Simulation summary

elpasolite Cs₂LiLuCl₆ / r2SCAN+rVV10 / energy above hull 0.0 meV/atom / cohesive energy 4.08 eV/atom / density 4.01 g/cm³
Bi2 Er1 Se6 Tl3 in C2/m, #12 / r2SCAN+rVV10 (remark: 4f levels left out) / energy above hull 3 meV/atom / density 7.97 g/cm³ / formation energy with spin-orbit coupling -0.798 eV/atom
C₁₀H₁₈O₂ in P2₁, #4 / r2SCAN+rVV10 / energy above hull 89 meV/atom / cohesive energy 4.44 eV/atom / density 1.23 g/cm³
C₄H₈N₁₂O₆ in P2₁/c, #14 / r2SCAN+rVV10 / energy above hull 501 meV/atom / cohesive energy 4.26 eV/atom / density 1.90 g/cm³
Ga2 Mg2 S2 Se3 in P3̄m1, #164 / r2SCAN+rVV10 / energy above hull 4 meV/atom / cohesive energy 3.80 eV/atom / density 4.10 g/cm³
Al1 Ce3 Fe1 S7 in P6₃, #173 / r2SCAN (remark: One compound that might be among its lowest competing phases, Ce6Al3S14 (from Alexandria, space group P3, with 23 atoms in its primitive cell), went uncalculated, so the energy above the hull may be too low) / energy above hull 0.0 meV/atom
C9H10N6O9Zn in P-1 / r2SCAN+rVV10 / energy above hull 418 meV/atom / cohesive energy 4.62 eV/atom / density 1.99 g/cm³
Ca2 Fe1 Mg1 O12 Si4 in C2, #5 / r2SCAN+U / energy above hull 1 meV/atom / density 3.46 g/cm³